First-principles data

With r2SCAN+rVV10, we obtain for vacancy-ordered layered perovskite Cs3Bi2Br9 a K_0 of 16 GPa. Experiment gives it a bulk modulus of 12 GPa (powder, synchrotron XRD in diamond anvil cell).

With r²SCAN, we obtain for 119Sn Mössbauer spectroscopy of Y2Al3Sn4 (Cmce, #64) a mean isomer shift δ with respect to CaSnO3 or SnO2 of 2.03 mm/s.

With r²SCAN, we obtain for Co7Ge4 (P-6m2, #187) a volumetric mass density of 8.66 g/cm³.

With r²SCAN, we obtain for V2MnSn5Si (C2) (+2.4% biaxial strain in the (001) plane) a cell parameter a of 5.512 angstrom, a b of 9.334 angstrom, a c-axis lattice parameter of 7.044 angstrom, a volumetric mass density of 7.134 g/cm³, a nearest-neighbor distance averaged over all atoms of 2.674 angstrom and a shortest Mn–neighbor distance in the first coordination shell of 2.483 angstrom.